First-principles data

We ran PET-OMat-S+D3(BJ) (machine-learned potential) on BeCd2STe2 (P63mc) and found that its bulk modulus is 50 GPa.

We ran DFT (r2SCAN) on LaFe2GeN (Cmcm) and found that its number of 4s electrons per germanium atom in filled states is 1.4, its DOS-weighted average of E − E_F over occupied Ge 4s states is -9.30 eV, its number of 4p electrons per germanium atom in filled states is 3.3, its DOS-weighted average of E − E_F over occupied Ge 4p states is -3.12 eV, its number of 2p electrons per nitrogen atom in filled states is 4.1 and its DOS-weighted average of E − E_F over occupied N 2p states is -4.01 eV.

When C13H10O3S4 (P-1) is calculated with r2SCAN+rVV10, the electron effective mass along a direction 9° from [011] is 1.9 m_0 and the effective electron mass at 9° to the a* axis is 15 m_0.

We ran CHGNet 0.3.0+D3(BJ) (machine-learned potential) on C6H4ClNO (P21) (+2% biaxial strain in the (100) plane, other dimensions held) (remark: doubtful: it relaxed to a cell whose proportions differ from the given one's by over 8%) and found that its strain energy per atom is 0.720 meV/atom and its mean in-plane stress σ_∥ (positive = tensile) is 0.507 GPa.

We ran hybrid DFT (HSE06) on Pt diffusing interstitially in GaAs (gallium monoarsenide) (F-43m) (zinc-blende, net charge 0) and found that its three-dimensional migration energy is 0.53 eV.

We ran r2SCAN shifted to the HSE06 gap on MgO (magnesium monoxide) (Ibam) and found that its n_∞ is 1.62, its electronic dielectric constant is 2.63, its refractive index at 589 nm is 1.64, its Δn(λ → ∞) is 0.022, its Δn(589 nm) is 0.024 and its V_d is 46. When MgO (Fm-3m) is measured, the refractive index is 1.73 (at 589 nm) and the electronic permittivity is 3 (from n squared).

We ran r2SCAN with HSE06 band edges on interstitial Al in ordered Ga0.25Al0.75N (Cm) (in the growth that favours it most) (remark: further charges may be stable) and found that its formation energy (charge +3, Fermi level at VBM) is -0.23 eV, its formation energy (charge +2, Fermi level at VBM) is 3.32 eV and its formation energy (charge -2, Fermi level at VBM) is 20.97 eV.

We ran r2SCAN+rVV10 with HSE06 band edges on a substitutional N impurity at the As site in Ba2SrAs4 (barium strontium arsenide) (Fdd2) (site 16b at 0.09 0.33 1.0) and found that its zero-phonon line (ZPL) for electron capture at q = +1 is 0.89 eV, its d_FC (electron capture, initial charge state +1) is 0.31 eV, its mean phonon energy E_ph for capture of an electron by the +1 charge state is 24 meV, its lower bound on the HR factor for electron capture at charge +1 is 12.9, its classical energy barrier to non-radiative electron capture by the defect in charge state +1 is 0.26 eV and its photoluminescence peak energy for radiative recombination of a conduction-band electron with the defect in charge state +1 is 0.57 eV.

We ran DFT (r2SCAN) on a sheet of WMo2ReS8 (+2% uniaxial strain along a shortest lattice vector) and found that its lattice parameter a is 3.306 Å, its unit-cell parameter b is 10.97 Å, its avg. NN distance r_NN is 2.390 Å, its vertical distance between the top and bottom atoms is 3.072 Å, its shortest bond length from S to its first coordination sphere is 2.374 Å and its longest S–X distance (X = first-shell neighbor) is 2.427 Å.

We ran DFT (r2SCAN) on PbErCuSe3 (lead erbium copper selenide) (Pnma) and found that its Pb-projected mean phonon frequency is 46 cm^-1, its Er-projected mean phonon frequency is 98 cm^-1, its Cu-projected mean phonon frequency is 113 cm^-1 and its Se-projected mean phonon frequency is 135 cm^-1.

We ran DFT (LDA) on C2HgN2S2 (C2/m) and found that its hole effective mass m_h* harmonically averaged over directions is 0.776 m_0.

We ran DFT (r2SCAN) on Ni12GaGe3 (nickel gallium germanide) (P4/mmm) and found that its J_s is 0.11 T and its spin polarization at the Fermi level is -72 %.

When ordered IrRh2Al1.5Ga1.5 (Pmmm) is calculated with TASK, the calculated E_g is 0.00 eV.

When ordered Hf2In0.5Ga0.5C (P-6m2) is calculated with DFT (PBEsol), the formation energy from the elements is -0.79 eV per atom.

We ran DFT (r2SCAN) on ScZrPdAu intermetallic (F-43m) and found that its average QTAIM charge of Sc is 1.63 e, its average QTAIM charge of Zr is 1.62 e, its average QTAIM charge of Pd is -1.48 e and its average QTAIM charge of Au is -1.76 e.

When InAl2BiSb2 (indium aluminum bismuth antimonide) (P-4m2) is calculated with hybrid DFT (HSE06), the calculated E_g is 0.90 eV.

When Fe3Rh intermetallic (P4/mmm) (j: 1.1, double counting: fixed, bands: r2scan, kelvin: 600) is calculated with r2SCAN+DMFT at 600 K with J = 1.1 eV and a fixed double counting, paramagnetic, with an assumed rate for phonons, the electrical resistivity ρ of the paramagnetic phase at 600 K from DMFT is 94 μΩ-cm and the Seebeck coefficient S of the paramagnetic phase at T = 600 K from DMFT is 1 uV/K.

We ran DFT (r2SCAN) on ZrPtCuSi2 (zirconium platinum copper silicide) (I-4m2) and found that its volume-normalised absorption cross-section of a small spherical particle in water over 400–700 nm is 13 μm²/μm³ and its volume-normalised absorption cross-section of a small spherical particle in water over 700–1350 nm is 6.0 μm²/μm³.

We ran r2SCAN+rVV10 on a film of CoAsS(010) [Pca21] on CaZrO3(010) [Pnma] and found that its work of separation W_sep is 0.88 J/m^2, its shortest distance across the interface is 2.15 Å and its interfacial dipole energy is 0.43 eV.

We ran r2SCAN+rVV10 on Ca2In2N (calcium indium nitride) (R-3m) and found that its shear modulus is 22 GPa and its modulus of elasticity is 56 GPa.

We ran r2SCAN+rVV10 on CaReO4I (C2/m) and found that its nearest-neighbour Re–O distance is 1.72 Å, its nearest-neighbour Ca–O distance is 2.34 Å and its nearest-neighbour Ca–I distance is 3.06 Å.

When SmMn2Ge2 (samarium manganese germanide) (I4/mmm) is calculated with hybrid DFT (HSE06), the total magnetic moment per atom is 2.75 μB/atom. Measurements on SmMn2Ge2 (I4/mmm) find a saturation moment per atom of 0.82 μB (ThCr2Si2-type body-centred tetragonal, single crystal, SQUID magnetometry).

We ran r2SCAN+U on CaLa7Mn8O24 (calcium lanthanum manganese oxide) (Pm-3m) and found that its volume dependence of the magnetic moment, ∂ln m/∂ln V is 0.27 and its hydrostatic bulk modulus is 188 GPa.

We ran DFT (r2SCAN) on Ba2Rh5B4 (barium rhodium boride) (Fmmm) (remark: metallic, and in good metals electrons carry most of the heat) and found that its B/G ratio is 1.93, its compressional wave velocity is 5.48 km s⁻¹, its speed of sound (transverse waves) is 3.03 km s⁻¹, its average elastic wave velocity v_m is 3.38 km s⁻¹, its θ_D is 407 K and its κ_min is 1.1 W/m-K.

We ran DFT (r2SCAN) on La2UPuN6 (lanthanum uranium plutonium nitride) (P21/c) and found that its average QTAIM charge of La is 1.98 e, its average QTAIM charge of U is 2.49 e, its average QTAIM charge of Pu is 2.20 e and its average QTAIM charge of N is -1.44 e.

We ran r2SCAN+rVV10 on YCuTe2 (P3m1) (at 300 K) and found that its phonon thermal conductivity in the a direction inside one 100 nm grain is 2.9 W/m-K, its lattice thermal conductivity along the b axis within a single 100 nm grain is 2.9 W/m-K and its c-axis lattice thermal conductivity of a single 100 nm grain is 1.8 W/m-K.

We ran DFT (PBEsol) on Ti2AuZn intermetallic (I4/mmm) (on the lattice of Ti2PdZn) and found that its ρ(300 K) is 19.9 μΩ-cm.

When Ca2RhGa3 intermetallic (P63/mmc) is calculated with DFT (r2SCAN), the N(E_F) is 0.40 per eV per atom.

We ran r2SCAN+rVV10 on WMo3Se2S6 (P3m1) and found that its electron effective mass in the ab plane is 0.45 m_0.

When AgInSiSe4 (I-4) is calculated with r2SCAN+rVV10, the density ρ is 5.30 g/cc, the signed distance to the hull of all other phases (positive above) is -3 meV/atom and the cohesion energy is 3.58 eV per atom.

When the 155Gd Mössbauer spectrum of NaGd2OsO6 (sodium gadolinium osmium oxide) (P21/c) is calculated with DFT (r2SCAN), the Gd isomer shift relative to the SmPd3 source is 0.55 mm/s, the Gd quadrupole coupling constant is -8.16 mm/s, the V_zz at the Gd nucleus is -18.5 ×10²¹ V/m² and the asymmetry parameter η of the Gd EFG tensor is 0.76.

We ran DFT (r2SCAN) on delafossite YCuO2 (R-3m) and found that its static dielectric constant is 10.3.